First-principles data

1. MnScSe3 [No. 148]: r²SCAN shear modulus 24.3 GPa, Young modulus 64.8 GPa, transverse contraction ratio 0.34, density 4.94 g/cc, bulk modulus (K) 65.8 GPa, universal elastic anisotropy (AU) 0.33
2. OSb2Sr2Zn2 [No. 194]: r²SCAN shear modulus 34.6 GPa, Young modulus 85.7 GPa, transverse contraction ratio 0.24, density 5.55 g/cc, bulk modulus (K) 54.1 GPa, universal elastic anisotropy (AU) 0.09
3. Ag2HfZn3 [No. 123]: r²SCAN spectral position of the reflectivity minimum 420 nm, reflectance at the dip minimum 40 %
4. gallium arsenate [No. 65], in the unit cell of AlAsO4: GGA-PBEsol softest optical mode frequency at q = 0 (negative if unstable) 77.79 1/cm, average high-frequency dielectric constant 4.367, static refractive index n(0) averaged over directions 2.090
5. HgPb3S5Sn [No. 160]: HSE calculated band-gap energy 0.75 eV
6. Dy3Li4S8Sm [No. 166]: r²SCAN m*_DOS (electrons) 0.98 mₑ, Nc at 300 K 2.4e+19 cm^-3, energy distance from the lowest conduction band to the next 0.00 eV, mh* 0.96 mₑ, valence band DOS mass 2.7 mₑ, 300 K effective density of valence-band states NV 1.1e+20 cm^-3
7. magnesium hafnate [No. 161]: r²SCAN ratio of bulk modulus to shear modulus 1.75, longitudinal sound velocity 6.43 km s⁻¹, transverse wave speed cT 3.66 km s⁻¹, average elastic wave velocity vm 4.06 km s⁻¹, Debye characteristic temperature 538 K, amorphous limit of the lattice thermal conductivity 1.5 W/m-K
8. SnTi3 [No. 59]: r²SCAN imaginary part of the interband dielectric function at 3 eV 16, imaginary part of the interband dielectric function at 5 eV 7.7
9. La2MoO6 [No. 142], substitutional tungsten on the molybdenum site (WMo), site fraction 1/4: GGA-PBEsol substitution energy -0.62 eV
10. Pd2RaSn [No. 59], (0 0 1) slab: r²SCAN surface energy 0.43 J/m²
11. Ho2N4TbTm [No. 10]: r²SCAN formation energy from the elements -2.03 eV per atom
12. AlGa3N4 [No. 156], uniaxially strained by -1.6% along [0001]: GGA-PBEsol calculated min. direct gap 2.396 eV; vs experimental value: AlGa3N4 (alloy, P63mc): band gap = 3.95 eV (film, 106 nm, 300 K, spectroscopic ellipsometry)